## Co8N (#225), +3% shear strain between [001] and [110]
PBEsol+DMFT results
linear specific heat coefficient γ: 152.73 mJ/(mol K²)

## SnLa2Te (#166)
r2SCAN+rVV10 results
convex hull distance ΔE_hull: 21 meV atom⁻¹
energy of cohesion: 5.03 eV/atom
N(EF): 0.17 per eV per atom
bare Sommerfeld coefficient: 1.56 mJ/(mol K²)
D_calc: 6.21 g/cm^3
energy of formation including the spin-orbit interaction: -1.421 eV/atom

## AgAl alloyed with Zn at 2 of 10 Al positions
r2SCAN results
(V_compound − V_elements)/V_elements: -0.19 %
enthalpy of formation: -0.0112 eV/atom
signed distance to the convex hull of competing phases (negative if stable): 0.0142 eV/atom

## Pd7Sc3Si4 (#12)
r2SCAN results
convex hull distance ΔE_hull: 17 meV atom⁻¹
energy of cohesion: 5.15 eV/atom
N(EF): 0.47 per eV per atom
bare Sommerfeld coefficient: 15.5 mJ/(mol K²)
D_calc: 7.44 g/cm^3

## Nb2TaScC4 (#10)
r2SCAN results
convex hull distance ΔE_hull: 5 meV atom⁻¹
energy of cohesion: 7.67 eV/atom
N(EF): 0.29 per eV per atom
bare Sommerfeld coefficient: 5.36 mJ/(mol K²)
D_calc: 8.37 g/cm^3
energy of formation including the spin-orbit interaction: -0.754 eV/atom

## Cu2CoSnSe4 (I-42m)
r2SCAN results
constant-volume heat capacity at 50 K: 71.2 J/(mol K)
constant-volume heat capacity at 100 K: 136.8 J/(mol K)
constant-volume heat capacity at 200 K: 179.2 J/(mol K)
constant-volume heat capacity at 298 K: 189.6 J/(mol K)
constant-volume heat capacity at 600 K: 196.8 J/(mol K)
constant-volume heat capacity at 1000 K: 198.4 J/(mol K)

## Al3Hf2Si2 (#12)
r2SCAN results
convex hull distance ΔE_hull: 76 meV atom⁻¹
energy of cohesion: 5.11 eV/atom
N(EF): 0.40 per eV per atom
bare Sommerfeld coefficient: 6.65 mJ/(mol K²)
D_calc: 7.18 g/cm^3
energy of formation including the spin-orbit interaction: -0.418 eV/atom

## Zn4LaSr3 (#123)
r2SCAN results
convex hull distance ΔE_hull: 42 meV atom⁻¹
energy of cohesion: 2.11 eV/atom
N(EF): 0.62 per eV per atom
bare Sommerfeld coefficient: 11.68 mJ/(mol K²)
D_calc: 4.83 g/cm^3

## LaNiIn4 (Pmma)
r2SCAN results
convex hull distance ΔE_hull: 99 meV atom⁻¹
energy of cohesion: 3.43 eV/atom
N(EF): 0.60 per eV per atom
bare Sommerfeld coefficient: 8.52 mJ/(mol K²)
D_calc: 7.86 g/cm^3

## Co4MnTa (#216)
r2SCAN results
convex hull distance ΔE_hull: 36 meV atom⁻¹
energy of cohesion: 5.17 eV/atom
N(EF): 0.85 per eV per atom
bare Sommerfeld coefficient: 12.00 mJ/(mol K²)
D_calc: 10.62 g/cm^3
energy of formation including the spin-orbit interaction: -0.156 eV/atom

## Ag5ZrMg4 (#123)
r2SCAN results
convex hull distance ΔE_hull: 22 meV atom⁻¹
energy of cohesion: 2.86 eV/atom
N(EF): 0.37 per eV per atom
bare Sommerfeld coefficient: 8.7 mJ/(mol K²)
D_calc: 6.56 g/cm^3

## Co2VNbSb2 (#115)
PBEsol+DMFT results
linear specific heat coefficient γ: 98.70 mJ/(mol K²)

## Sn4Sr (#63)
Eliashberg theory (on r2SCAN's linear response, with PBEsol's spin-orbit correction) results
Sommerfeld coefficient γ (r2SCAN, SOC-corrected where applicable): 13.24 mJ/(mol K²)
r2SCAN superconducting critical temperature from the anisotropic Eliashberg equations with any spin–orbit coupling (SOC) correction applied: 6.3 K
electron-phonon coupling parameter λel-ph: 1.13
Tc (iso. Eliashberg, r2SCAN, incl. any SOC correction): 6.1 K
spread of the SC gap Δ(k) over the FS (r2SCAN, incl. any SOC correction): 21 %
clean-limit London penetration depth (r2SCAN, with any spin-orbit correction): 58 nm
measured: Sommerfeld coefficient 9.7 mJ/(mol K²) (roughly, from the low-temperature heat capacity, on a single crystal)

## NbCoNiAl (P4/nmm)
PBEsol+DMFT results
linear specific heat coefficient γ: 25.400 mJ/(mol K²)

## Cr2SrRb3Cl9 (#164)
r2SCAN+U+rVV10 results
convex hull distance ΔE_hull: 54 meV atom⁻¹
N(EF): 0.06 per eV per atom
bare Sommerfeld coefficient: 2.2 mJ/(mol K²)
D_calc: 3.09 g/cm^3

## Ga4AgIrY2 (#38)
r2SCAN results
convex hull distance ΔE_hull: 42 meV atom⁻¹
energy of cohesion: 4.37 eV/atom
N(EF): 0.38 per eV per atom
bare Sommerfeld coefficient: 7.20 mJ/(mol K²)
D_calc: 8.46 g/cm^3
energy of formation including the spin-orbit interaction: -0.673 eV/atom

## ordered Zr0.75Ti0.25 (#221)
PBEsol results
mean coefficient of linear thermal expansion at T = 300 K: 7.604 ppm/°C
mean Gruneisen parameter ⟨γ⟩ (300 K): 1.137
Cp at 300 K: 25.46 J/(mol K)
S_298.15: 41.55 J/(mol K)

## In6AuSr2 (#164)
r2SCAN results
convex hull distance ΔE_hull: 67 meV atom⁻¹
energy of cohesion: 2.84 eV/atom
N(EF): 0.45 per eV per atom
bare Sommerfeld coefficient: 9.63 mJ/(mol K²)
D_calc: 7.26 g/cm^3
energy of formation including the spin-orbit interaction: -0.472 eV/atom

## VMn3O8 (#36)
r2SCAN+U results
constant-volume heat capacity at 100 K: 53 J/(mol K)
constant-volume heat capacity at 200 K: 149 J/(mol K)
constant-volume heat capacity at 298 K: 209 J/(mol K)
constant-volume heat capacity at 600 K: 271 J/(mol K)
constant-volume heat capacity at 1000 K: 289 J/(mol K)

## antiperovskite Cr3AsN
r2SCAN results
convex hull distance ΔE_hull: 137 meV atom⁻¹
energy of cohesion: 3.99 eV/atom
N(EF): 0.53 per eV per atom
bare Sommerfeld coefficient: 6.20 mJ/(mol K²)
D_calc: 6.83 g/cm^3

## SnPt3Y4 (#25)
r2SCAN results
convex hull distance ΔE_hull: 49 meV atom⁻¹
energy of cohesion: 5.78 eV/atom
N(EF): 0.73 per eV per atom
bare Sommerfeld coefficient: 13.68 mJ/(mol K²)
D_calc: 9.38 g/cm^3
energy of formation including the spin-orbit interaction: -1.168 eV/atom

## Y2Ga (I4/mcm)
r2SCAN results
convex hull distance ΔE_hull: 60 meV atom⁻¹
energy of cohesion: 4.18 eV/atom
N(EF): 0.74 per eV per atom
bare Sommerfeld coefficient: 5.22 mJ/(mol K²)
D_calc: 5.00 g/cm^3

## Al3AuRh2Zr3 (#189)
PBEsol+DMFT results
linear specific heat coefficient γ: 6.111 mJ/(mol K²)

## LaFe2Ge2 (I4/mmm)
PBEsol+DMFT results
linear specific heat coefficient γ: 11.585 mJ/(mol K²)
measured: Sommerfeld coefficient 36 mJ/(mol K²) (from the heat capacity)